{"compound": "B1 Na3 O3", "space_group": "P-62m", "method": "r2SCAN meta-GGA", "atomic volume [Å³/atom]": 11, "measured": "B1 Na3 O3 (P21/c): volume = 12.18 Å³/atom (diffraction)"}
{"compound": "cubic BaPbO3", "space_group": "Pm-3m", "method": "r2SCAN meta-GGA", "atomic volume [Å³/atom]": 16, "measured": "BaPbO3 (C2/m): volume = 15.47 Å³/atom (diffraction)"}
{"compound": "Br1 Cl1 I6", "space_group": "P1", "method": "r2SCAN+D4", "atomic volume [Å³/atom]": 41}
{"compound": "B1 Be1 P1 V2", "space_group": "P-6m2", "method": "r2SCAN meta-GGA", "atomic volume [Å³/atom]": 10}
{"compound": "Cd2 Ge2 La1", "space_group": "P-3m1", "method": "MACE-MPA-0 (machine-learned potential)", "atomic volume [Å³/atom]": 26}
{"compound": "cubic BN", "method": "rSCAN", "atomic volume [Å³/atom]": 6, "measured": "volume = 5.91 Å³/atom (diffraction)"}
{"compound": "Ba2 Bi2 Pt1", "space_group": "Immm", "method": "DFT (PBEsol)", "atomic volume [Å³/atom]": 33}
{"compound": "β-Ga2Se3", "method": "HSE06 hybrid DFT", "atomic volume [Å³/atom]": 26, "measured": "volume = 24.56 Å³/atom (diffraction)"}
{"compound": "Ga1 Na1 Se1 Te1", "space_group": "Cc", "method": "r2SCAN meta-GGA", "atomic volume [Å³/atom]": 30}
{"compound": "Bi1 Ca1", "space_group": "P63/mmc", "system": "no spin", "method": "r2SCAN meta-GGA", "atomic volume [Å³/atom]": 34}
{"compound": "Ag1 Al1 Co2", "space_group": "P4/mmm", "method": "DFT (PBE)", "atomic volume [Å³/atom]": 13}
{"compound": "Li1 Sb2", "space_group": "P4/mmm", "method": "r2SCAN meta-GGA", "atomic volume [Å³/atom]": 24}